Task: estimate the PET-MAD-S 1.6 (machine-learned potential) result for epsilon-FeSi (P213).
Answer: volume 10.7 Å³ per atom

Task: estimate the r²SCAN result for KTaS2 (R-3m).
Answer: volume 20.4 Å³ per atom

Q: What does HSE06 give for Tl$_{2}$ZrS$_{3}$ (P2$_{1}$/m)?
A: The calculated bandgap is 1.42 eV.

Task: estimate the r²SCAN+rVV10 result for Hf(CN$_{2}$)$_{2}$ (C2/c).
Answer: enthalpy of formation -0.62 eV/atom

Q: What does PBE give for TaAgCuAl (P4mm)?
A: The density of states N(E) averaged over approximately E$_{F}$ ± 0.2 eV is 0.308 states/eV per atom and the ⟨v$_{F}$⟩ is 6.184 10⁵ m/s.

Task: estimate the r²SCAN+rVV10 result for Rb$_{2}$NiF$_{6}$ (Fm-3m).
Answer: maximum n⁷p²/(ρv) for Brillouin scattering 103 10⁻⁹ m² s/kg, pressure dependence of the mean index of refraction d⟨n⟩/dP 17.85 10⁻³ per GPa, maximum stress-optic coefficient 3.9 per TPa and maximum M$_{2}$ (longitudinal acoustic mode) 7.84 10⁻¹⁵ s³/kg

Q: What does GW (G₀W₀@r²SCAN) give for Rb$_{2}$AlTi$_{2}$BO$_{8}$ (P3) (start: r²SCAN)?
A: The calculated bandgap is 6.78 eV.

Task: estimate the r²SCAN result for ScHf$_{2}$Nb$_{2}$N$_{4}$ (R-3m).
Answer: density ρ 9.71 g cm⁻³, cohesive energy per atom 7.08 eV/atom and density of states at the Fermi level 0.39 per eV per atom

Q: What does LDA give for Y$_{2}$B (R-3m) (lattice fixed to that of Y$_{2}$C)?
A: The density of states N(E) averaged over approximately E$_{F}$ ± 0.2 eV is 1.632 states/eV per atom, the ⟨v$_{F}$⟩ is 2.089 10⁵ m/s, the ħω_p (directional average) is 3.365 eV, the Drude ħω_p (ab-plane component) is 3.623 eV, the c-axis Drude plasma frequency is 2.777 eV and the direction-averaged ρλ is 10.61 10⁻¹⁶ Ω m².

Task: estimate the r²SCAN result for Li₃RbGeO₄ (P-1).
Answer: calculated bandgap 4.46 eV

Q: What does PBE give for Li$_{3}$Sc$_{2}$Al$_{2}$B$_{2}$ (P-6m2)?
A: The density ρ is 2.06 g cm⁻³, the E$_{compound}$ − E$_{competing}$ phases is 110 meV per atom, the cohesive energy per atom is 3.94 eV/atom and the density of states at the Fermi level is 0.57 per eV per atom.

Task: estimate the r²SCAN+D4 result for CuHgSeCl (Pmc21).
Answer: density ρ 6.52 g cm⁻³ and E$_{compound}$ − E$_{competing}$ phases 22 meV per atom
In the lab, CuHgSeCl (orthorhombic) shows a density of 6.67 g/cm³ (X-ray density from lattice parameters, X-ray diffraction).

Task: estimate the r²SCAN+U result for Al$_{3}$CrO$_{6}$ (Cm).
Answer: density ρ 3.91 g cm⁻³ and E$_{compound}$ − E$_{competing}$ phases 25 meV per atom

Task: estimate the r²SCAN+rVV10 result for TlAlSi$_{2}$Te$_{6}$ (P1).
Answer: magnetic moment per atom 0.00 μB per atom

Task: estimate the VASP (PBEsol with hybrid band edges) result for a crystal of CuGaSe$_{2}$ grown at anion share 1, copper share 1 and a temperature of 600 °C, with lithium doping of 10^19 per cm³.
Answer: acceptor ionization energy E$_{A}$ 0.0408 eV, log10(compensating charge concentration [cm^-3]) 19.79 and supersaturation Δμ -0.483 eV

Task: estimate the HSE06 result for Li$_{2}$CoO$_{3}$ (C2/m).
Answer: enthalpy of formation -1.59 eV/atom

Q: What does r²SCAN give for Ba$_{3}$HfTi$_{2}$O$_{9}$ (P6$_{3}$/mmc)?
A: The magnetic moment per atom is 0.00 μB per atom.

Task: estimate the PET-OMAD-S (machine-learned potential) result for NaGe2 (P-3m1) (on the lattice of SrGe2).
Answer: lowest ω$_{opt}$(Γ) (< 0 if imaginary) 109.1 1/cm

Task: estimate the DD-RSH-CAM with spin-orbit coupling result for TlYTe$_{2}$ (R-3m).
Answer: calculated DD-RSH-CAM direct–fundamental gap difference E$_{g}$,dir − E$_{g}$ 0.86 eV

Task: estimate the WC result for Rh$_{4}$AlZn$_{3}$ (Im-3m) (remark: doubtful: it includes the strain energy of another functional's geometry).
Answer: mixing energy relative to RhZn and RhAl in the Pm-3m structure -26.86 meV per atom

Q: What does r²SCAN give for Lu$_{2}$Mn$_{3}$Si$_{5}$ (P4/mnc)?
A: The enthalpy of formation is -0.56 eV/atom.

Q: What does r²SCAN+U give for HeMnF3 (I4/mcm)?
A: The maximum on-site magnetic moment is 3.32 Bohr magnetons, the saturation magnetic polarisation J$_{s}$ is 0.80 T, the abs(P(E$_{F}$)) is 100 % and the energetic preference for ferromagnetism over the lowest-lying alternative ordering is 13.4 meV per magnetic atom.

Q: What does r²SCANh give for CdPdO$_{2}$ (Pmna)?
A: The calculated bandgap is 2.06 eV.

Task: estimate the PET-OMat-S (machine-learned potential) result for WGeSi (Fdd2).
Answer: isotropic shear modulus μ (Hill approximation) 75.92 GPa, modulus of elasticity (Hill average) 200.5 GPa, isotropic Poisson ratio (VRH) 0.321, speed of sound (longitudinal, polycrystalline) 5.153 km s⁻¹, shear sound speed (polycrystalline) 2.647 km s⁻¹ and elastic Debye temperature θ$_{D}$ 361.6 K

Task: estimate the r²SCAN result for the Pd$_{9}$P (110) surface (Cm).
Answer: surface energy γ 1.57 J/m2

Q: What does PBE give for HfTiN$_{2}$ (P-6m2)?
A: The density of states N(E) averaged over approximately E$_{F}$ ± 0.2 eV is 0.288 states/eV per atom.

Task: estimate the r²SCAN+rVV10 result for Rb2PtC2 (P-3m1).
Answer: E$_{compound}$ − E$_{competing}$ phases -34 meV per atom

Q: What does PET-OMat-S (machine-learned potential) give for tetragonal NiZn?
A: The lowest ω$_{opt}$(Γ) (< 0 if imaginary) is 213.4 1/cm.

Q: What does PBE give for AgCrSe$_{2}$ (R3m)?
A: The saturation magnetic polarisation J$_{s}$ is 0.00 T and the energetic preference for ferromagnetism over the lowest-lying alternative ordering is -1 meV per magnetic atom.
Measurements on AgCrSe2 (R3m) find a saturation moment per atom of 0.7 μB (hexagonal delafossite-type, polar R3m, single crystal, in a saturating field, pulsed-field magnetization).

Task: estimate the r²SCAN result for Sc$_{2}$In (P6$_{3}$/mmc).
Answer: intrinsic resistivity at 300 K 64.5 uOhm cm

Q: What does PBEsol give for TiSe$_{2}$ (I4$_{1}$/amd)?
A: The enthalpy of formation is -0.94 eV/atom.

Q: What does r²SCAN+rVV10 give for the HgSnCl$_{6}$ (10-17) surface (R-3)?
A: The surface energy γ is 0.32 J/m2.